Simulation summary

## La2Bi2Ti3O12 in Fmm2
r2SCAN results
ratio of bulk to shear moduli (K/G): 1.48
speed of longitudinal sound waves: 5.19 km s⁻¹
sound velocity v_T (shear mode): 3.10 km s⁻¹
average speed of sound: 3.43 km s⁻¹
Debye characteristic temperature: 436 K
amorphous limit of the lattice thermal conductivity: 1.2 W/m-K

## Bi1 Co1 Fe1 O5 in Pbam, no. 55
r²SCAN+U results
remark: metallic, and in good metals electrons carry most of the heat
ratio of bulk to shear moduli (K/G): 2.34
speed of longitudinal sound waves: 5.87 km s⁻¹
sound velocity v_T (shear mode): 3.06 km s⁻¹
average speed of sound: 3.43 km s⁻¹
Debye characteristic temperature: 457 K
amorphous limit of the lattice thermal conductivity: 1.3 W/m-K

## wurtzite GaN in P63mc
r2SCAN results
ratio of bulk to shear moduli (K/G): 1.72
speed of longitudinal sound waves: 7.56 km s⁻¹
sound velocity v_T (shear mode): 4.33 km s⁻¹
average speed of sound: 4.81 km s⁻¹
Debye characteristic temperature: 636 K
amorphous limit of the lattice thermal conductivity: 1.8 W/m-K
measured: longitudinal speed of sound 7.8 km/s (from the single-crystal elastic constants), transverse speed of sound 4.44 km/s (from the single-crystal elastic constants), mean speed of sound 4.939 km/s (single crystal, average of measured single-crystal elastic constants), Debye temperature 600 K (wurtzite)

## L10 CuAu
r2SCAN results
remark: metallic, and in good metals electrons carry most of the heat
ratio of bulk to shear moduli (K/G): 5.58
speed of longitudinal sound waves: 3.63 km s⁻¹
sound velocity v_T (shear mode): 1.38 km s⁻¹
average speed of sound: 1.56 km s⁻¹
Debye characteristic temperature: 191 K
amorphous limit of the lattice thermal conductivity: 0.60 W/m-K

## As1 Bi1 Ca3 in Pmmn, no. 59
r²SCAN+rVV10 results
ratio of bulk to shear moduli (K/G): 1.58
speed of longitudinal sound waves: 4.14 km s⁻¹
sound velocity v_T (shear mode): 2.43 km s⁻¹
average speed of sound: 2.69 km s⁻¹
Debye characteristic temperature: 257 K
amorphous limit of the lattice thermal conductivity: 0.52 W/m-K

## MnPS4 in C2/m
r²SCAN+rVV10 results
remark: metallic, and in good metals electrons carry most of the heat
ratio of bulk to shear moduli (K/G): 1.34
speed of longitudinal sound waves: 5.18 km s⁻¹
sound velocity v_T (shear mode): 3.17 km s⁻¹
average speed of sound: 3.50 km s⁻¹
Debye characteristic temperature: 398 K
amorphous limit of the lattice thermal conductivity: 0.94 W/m-K

## P1 Se2 Te1 Y4 in P2/m, no. 10
r²SCAN+rVV10 results
remark: metallic, and in good metals electrons carry most of the heat
ratio of bulk to shear moduli (K/G): 1.68
speed of longitudinal sound waves: 5.04 km s⁻¹
sound velocity v_T (shear mode): 2.90 km s⁻¹
average speed of sound: 3.22 km s⁻¹
Debye characteristic temperature: 329 K
amorphous limit of the lattice thermal conductivity: 0.71 W/m-K

## Mg5 Sc4 in I4/mmm, no. 139
r2SCAN results
remark: metallic, and in good metals electrons carry most of the heat
ratio of bulk to shear moduli (K/G): 1.88
speed of longitudinal sound waves: 5.89 km s⁻¹
sound velocity v_T (shear mode): 3.28 km s⁻¹
average speed of sound: 3.66 km s⁻¹
Debye characteristic temperature: 380 K
amorphous limit of the lattice thermal conductivity: 0.84 W/m-K